Calculated properties

At the r²SCAN+rVV10 level, PtS2 (space group P-3m1) (temperature: 300) shows a lattice thermal conductivity along c at 300 K by the Boltzmann equation in r2SCAN of 4.51 W/(m K). When PtS2 (P-3m1) is measured, the thermal conductivity is 85.6 W/(m K) (film, 4 nm, in the basal plane, 295 K, optothermal Raman).

At the r²SCAN level, Ag2CdSnTe4 (space group No. 82) (temperature: 300) shows a lattice thermal conductivity along c at 300 K by the Boltzmann equation in r2SCAN of 1.39 W/(m K).

At the r²SCAN level, KTa2Co2BiSb2 (space group No. 156) (temperature: 300) shows a lattice thermal conductivity along c at 300 K by the Boltzmann equation in r2SCAN of 1.35 W/(m K).

According to r²SCAN, cubic CdSe (space group No. 216) (temperature: 300) has a lattice thermal conductivity along c at 300 K by the Boltzmann equation in r2SCAN of 8.25 W/(m K). When CdSe (hexagonal, point group 6mm, P63mc) is measured, the thermal conductivity is 6.9 W/(m K) (single crystal, along c, 293 K).

According to r²SCAN, Mg2CdZnS4 (space group No. 31) (temperature: 300) has a lattice thermal conductivity along c at 300 K by the Boltzmann equation in r2SCAN of 8.12 W/(m K).